DFT results

Compound & Symmetry & Case & Theory & Average volume per atom [Å³ per atom] & experiment \\
\hline
ThGdN2 & I41/amd & - & r²SCAN & 16.4 & - \\
half-Heusler CdLiAs & - & - & PET-OMat-S (machine-learned potential) & 21.3 & - \\
La2MnNbO6 & P21/c & - & r²SCAN & 13.3 & - \\
Fe2TcGa & Fm-3m & - & r²SCAN & 13.0 & - \\
Pa2SrO6 & C2/m & - & r²SCAN & 13.7 & - \\
Sr2AlAsO6 & Fm-3m & - & r²SCAN & 10.7 & - \\
wurtzite CdS & - & - & optB86b-vdW & 25.3 & volume 25.12 Å³/atom (diffraction) \\
chalcopyrite GaLiTe2 & - & at p = 1 GPa & LDA & 27.4 & - \\
MgBNi3 & Pm-3m & - & PBEsol & 11.2 & - \\
PbIrKH6 & F-43m & - & r²SCAN & 12.7 & - \\
Ba3Cd & P4/mmm & - & r²SCAN & 52.3 & - \\
gamma-MgH2 & Pbcn & - & r²SCAN & 9.9 & MgH2 (P42/mnm): volume 10.27 Å³/atom (diffraction) \\